Calculated properties

Mo3Fe3CH2 (Fd-3m) by DFT-r2SCAN => mean atomic volume 10 Å^3/atom
SrYCuSe<sub>3</sub> (Cmcm, no. 63) by PET-OMat-S (machine-learned potential) => mean atomic volume 25 Å^3/atom
ordered Mg<sub>0.5</sub>Zn<sub>0.5</sub>Se (Pmn2<sub>1</sub>, no. 31) by B3PW91 => mean atomic volume 23 Å^3/atom
zinc blende gallium(III) arsenide, uniaxially strained by +4.5% along [001] by DFT-r2SCAN => mean atomic volume 23 Å^3/atom; vs observed: unstrained GaAs (F-43m): volume = 22.59 Å³/atom (diffraction)
Ca<sub>3</sub>MgAl<sub>6</sub>O<sub>12</sub> (R3m, no. 160) by DFT-r2SCAN => mean atomic volume 16 Å^3/atom
Sr<sub>2</sub>GeMoO<sub>6</sub> (P4/mmm, no. 123) by r2SCAN+rVV10 => mean atomic volume 12 Å^3/atom
strontium dihydride (P4/nmm, no. 129) by DFT-r2SCAN => mean atomic volume 15 Å^3/atom; vs observed: SrH2 (Pnma): volume = 14.93 Å³/atom (293 K, diffraction)
MgGa<sub>2</sub>SiN<sub>4</sub> (I-42m, no. 121) by r2SCAN+D3(BJ)-ATM => mean atomic volume 11 Å^3/atom
YMg<sub>14</sub>Ga (Amm2, no. 38) by DFT-r2SCAN => mean atomic volume 23 Å^3/atom
Sr<sub>2</sub>LaCu (P4mm, no. 99) by mBEEF => mean atomic volume 38 Å^3/atom
rock salt zinc(II) oxide, uniaxially strained by -0.5% along [001] by DFT-r2SCAN => mean atomic volume 10 Å^3/atom; vs observed: unstrained ZnO (P63mc): volume = 11.90 Å³/atom (293 K, diffraction)
RbF (P63/mmc) by DFT-r2SCAN => mean atomic volume 22 Å^3/atom; vs observed: RbF (Fm-3m): volume = 22.43 Å³/atom (diffraction)